Calculated properties

We ran GGA-PBEsol on hcp Mg (space group P63/mmc) (+3% biaxial strain in the (0001) plane, other dimensions held) and found that its in-plane ρλ product is 9.746 10⁻¹⁶ Ω m², its out-of-plane (c-axis) ρλ product is 9.186 10⁻¹⁶ Ω m² and its mean biaxial stress (tension positive) is 2.355 GPa. When the lithium rhodium copper boride Li7Rh5Cu2B4 (space group Cmmm, No. 65) is calculated with r2SCAN meta-GGA, the mass density is 5.70 g/cm³, the cohesion energy is 4.27 eV per atom and the total density of states (TDOS) at EF is 0.216 per eV per atom. When Sr2GaN2I (space group R-3m, No. 166) is calculated with r²SCAN+rVV10, the mass density is 4.38 g/cm³, the energy above the convex hull of competing phases is 93 meV atom⁻¹ and the cohesion energy is 4.04 eV per atom. We ran r²SCAN+rVV10 on the silver niobium selenide AgNbSe2 (space group P-6m2, No. 187) and found that its mass density is 6.94 g/cm³, its cohesion energy is 4.50 eV per atom and its total density of states (TDOS) at EF is 0.165 per eV per atom. When the barium gallium telluride BaGa2Te4 (space group P4/nbm, No. 125) is calculated with r²SCAN+rVV10, the formation energy per atom is -0.93 eV per atom. When unstrained GeTe (R3m) is measured, the optical gap is 0.8 eV (crystalline, approximate absorption edge, probably Burstein-shifted above the true gap). We ran HSE06 hybrid DFT on α-GeTe (space group R3m, No. 160) (-1% biaxial strain parallel to (0001)) and found that its calculated energy gap is 0.53 eV. We ran r2SCAN meta-GGA on CuAl2 (space group P-3m1) (on the lattice of NiAl2) (remark: doubtful) and found that its Fermi velocity averaged over the Fermi surface is 9.607 10⁵ m/s. When Na17CaDy7Cl40 (space group P1) (element: Na, temperature: 600, vacancies: 2) is calculated with PET-OMat corrected by r²SCAN+rVV10, by classical dynamics, the log₁₀ of the sodium self-diffusion coefficient (or its upper limit) from molecular dynamics with a DFT-corrected interatomic potential at 600 K with 2% of Na sites vacant is -5.63 cm²/s, the log₁₀ of the 600 K Na ionic conductivity σ (Na vacancy fraction 2%, may be an upper limit) is -0.88 log₁₀ of S/cm and the Ea for Na diffusion (2% Na-site vacancies, DFT-corrected MLIP-MD) is 0.35 eV. We ran HSEsol on intermetallic Cs2LiBi (space group Cmcm, No. 63) and found that its net magnetization is 0.00 μ_B/atom. When SnGeSeTe (space group Pmc21) is calculated with HSE06@PBE, the calculated minimum direct band gap is 1.060 eV. When the potassium strontium phosphide KSrP (space group Pnma, No. 62) is calculated with r²SCAN+rVV10, the mass density is 2.79 g/cm³ and the cohesion energy is 3.07 eV per atom. When the tantalum hafnium carbide TaHf2C3 (space group P-3m1, No. 164) is calculated with AM05, the density of electronic states g(E) within roughly 0.2 eV on either side of the Fermi level is 0.230 states/eV per atom. As measured, unstrained AlNbO4 (C2/m) has a static permittivity of 12 (ceramic, microwave frequency). We ran GGA-PBEsol on AlNbO4 (space group Pbcn) (+1.2% biaxial strain in the (001) plane) and found that its static k value is 75.7. When NaOCN (space group P31) is calculated with GGA-PBE, the mass density is 1.29 g/cm³ and the cohesion energy is 5.24 eV per atom. When LiV2Cl6 (space group P-31c) is calculated with r2SCAN meta-GGA, the mass density is 2.99 g/cm³, the cohesion energy is 3.80 eV per atom and the total density of states (TDOS) at EF is 0.29 per eV per atom. We ran GGA-PBE on V2W3SiC4 (space group P-6m2, No. 187) and found that its formation energy per atom is -0.25 eV per atom. We ran r²SCAN+rVV10 on Sc2Cr2Se3S3 (space group R3, No. 146) and found that its effective mass of electrons is 1.05 m_e. We ran r2SCAN meta-GGA on the thorium protactinium hafnium phosphide ThPa2Hf2P5 (space group R-3m, No. 166) and found that its mass density is 9.62 g/cm³, its energy above the convex hull of competing phases is 29 meV atom⁻¹, its cohesion energy is 6.31 eV per atom and its total density of states (TDOS) at EF is 0.71 per eV per atom. We ran r²SCAN+U on the strontium iron titanium oxide Sr2FeTiO6 (space group R-3m, No. 166) and found that its mass density is 5.30 g/cm³ and its energy above the convex hull of competing phases is 28 meV atom⁻¹. Measurements on Mn4Ta2O9 (P-3c1) find a band gap of 3.5 eV (powder, UV-vis diffuse reflectance). When the manganese tantalum oxide Mn4Ta2O9 (space group P-3c1, No. 165) (double counting: following, kelvin: 600) is calculated with PBEsol+DMFT at 600 K, paramagnetic, the paramagnetic DFT+DMFT gap is 3.4 eV, the max. long-lived local moment mz (DMFT, PM phase) is 4.8 Bohr magnetons and the largest equal-time local moment ⟨m_z²⟩^(1/2) from dynamical mean-field theory (DMFT) is 4.85 Bohr magnetons. When intermetallic BaSn (space group Cmcm, No. 63) is calculated with GGA-PBEsol, the density of electronic states g(E) within roughly 0.2 eV on either side of the Fermi level is 0.433 states/eV per atom, the Fermi velocity averaged over the Fermi surface is 2.972 10⁵ m/s, the G_VRH is 16.41 GPa, the Young's modulus (Voigt–Reuss–Hill average) is 41.96 GPa, the Voigt-Reuss-Hill Poisson ratio ν_VRH is 0.278 and the longitudinal wave velocity of the polycrystalline aggregate is 3.092 km/s. When B20 FeGe (space group P213) is calculated with GGA-PBE, the formation energy per atom is -0.09 eV per atom. We ran GGA-PBE on intermetallic Ta4PtBe (space group P4/nbm, No. 125) and found that its mass density is 15.68 g/cm³, its energy above the convex hull of competing phases is 29 meV atom⁻¹, its cohesion energy is 7.28 eV per atom and its total density of states (TDOS) at EF is 0.65 per eV per atom. When a crystal of WSe2 with tantalum doping of 10^20.7 per cm³, thermally annealed at 425 °C following 1100 °C growth at anion share 0.3 under hydrogen at 10^−3.5 bar is calculated with r²SCAN, the log₁₀ of the valence-band hole concentration in cm⁻³ is 20.70, the acceptor level above the valence band maximum is 0.0911 eV, the solid solubility as log10(atoms/cm³) is 21.02 and the chemical potential excess over saturation is -0.223 eV. In experiments on unstrained CaS (Fm-3m), the smallest direct gap is 5.34 eV. When NaCl-type CaS (uniaxial strain ∥ [001]: +2.4%, transverse dimensions constant) is calculated with HSE06@PBE, the calculated minimum direct band gap is 4.410 eV. We ran r²SCAN linear response on the zinc iridium fluoride ZnIrF7 (space group Imma, No. 74) (transition: Néel) and found that its linear-response Curie–Weiss temperature ΘCW is -7 K. We ran r2SCAN meta-GGA on BeZnSeTe (space group P3m1, No. 156) and found that its effective mass of electrons is 0.18 m_e. When rock-salt BaS (space group Fm-3m) is calculated with GGA-PBE, the hole conductivity effective mass (directional harmonic mean) is 0.581 m_e. When LaLuGa2O6 (space group I-42m) is calculated with r2SCAN meta-GGA, the formation energy per atom is -2.88 eV per atom. When the sodium niobium selenide NaNbSe2 (space group P63/mmc, No. 194) is calculated with optB86b-vdW, the mass density is 5.60 g/cm³. As measured, Ag2CO3 (P21/m) has a formation enthalpy of -505.8 kJ/mol (298 K). When Ag2CO3 (space group P21/m) is calculated with GGA-PBEsol, the formation energy per atom is -0.77 eV per atom. Experimentally, unstrained BP (F-43m) has a volume of 11.77 Å³/atom (diffraction). We ran PBE+D3 on wurtzite BP (+2% biaxial strain parallel to (0001)) and found that its mean atomic volume is 12.3 Å³ per atom.